DFT-r2SCAN run on wurtzite LiF finished: density = 2.19 g/cm3, crystal binding energy relative to isolated atoms = 4.37 eV/atom; vs lab value: LiF (Fm-3m): cohesive energy = 204 kcal/mol (six-coordinate structure); LiF (NaCl type, Fm-3m): density = 2.64 g/cm³
DFT-r2SCAN run on Pd9Tl2Pb (space group P4/mmm) finished: volume = 16.7 A^3/atom
DFT-PBEsol run on LaCo2B2 (space group I4/mmm), +1% uniaxial strain along [001] finished: length of lattice vector a = 3.550 Å, length of lattice vector c = 10.23 Å, density = 7.167 g/cm3, ⟨dNN⟩ = 2.183 Å, d_min(La–first shell) = 3.035 Å, longest La–X distance (X = first-shell neighbor) = 3.550 Å; vs lab value: unstrained LaCo2B2 (ThCr2Si2 type, I4/mmm): a = 3.61, c = 10.2 Å (polycrystal, powder X-ray diffraction)
r²SCAN+D4 run on C2N4TeS (space group Cm, #8) finished: net magnetization = 0.00 μ_B/atom
r²SCAN+rVV10 run on In2Te3Se2 (space group Cmc2_1, #36) finished: electron effective mass = 0.36 m0
DFT-PBE run on WVCP (space group R3m, #160) finished: volume = 12.2 A^3/atom
DFT-PBE run on Cr2Cs2Se3 (space group P2_1/m, #11) finished: density = 4.04 g/cm3, E_hull (compound itself excluded from the hull) = 98 meV/atom, crystal binding energy relative to isolated atoms = 3.21 eV/atom
r²SCANh run on AuLi3O (space group Pm-3m, #221) finished: net magnetization = 0.00 μ_B/atom
PET-OMat-S (machine-learned potential) run on sphalerite (ZnS), at p = 10 GPa finished: volume = 18.1 A^3/atom; vs lab value: ZnS (F-43m) at ambient pressure: volume = 19.78 Å³/atom (diffraction)
DFT-PBEsol run on fluorite CdF2 (space group Fm-3m, #225) finished: lowest zone-centre optic mode frequency (negative when imaginary) = 218.0 cm^-1
DFT-PBE run on antifluorite Li2O finished: aggregate compressional wave velocity VP = 9.211 km/s, transverse sound velocity vt of the polycrystalline aggregate = 5.822 km/s, Debye characteristic temperature from elastic data = 943.7 K
r²SCAN+rVV10 run on NiAs-type NiSb, (20-21) face, spin polarization neglected finished: specific surface energy = 1.14 J/m²
r²SCAN, from the Fermi surface run on Nb5Se2S2 (space group C2/m, #12) finished: ⟨ωp⟩ = 3.16 eV
DFT-r2SCAN run on CoLuC2 (space group Amm2, #38) finished: shear modulus of elasticity = 108 GPa, elastic modulus (E) = 272 GPa
r²SCAN+rVV10 run on IrY3I2Br (space group P2_1/m, #11) finished: net magnetization = 0.00 μ_B/atom
r²SCAN+rVV10 run on NbTlS2 (space group P-6m2, #187) finished: volume = 20.3 A^3/atom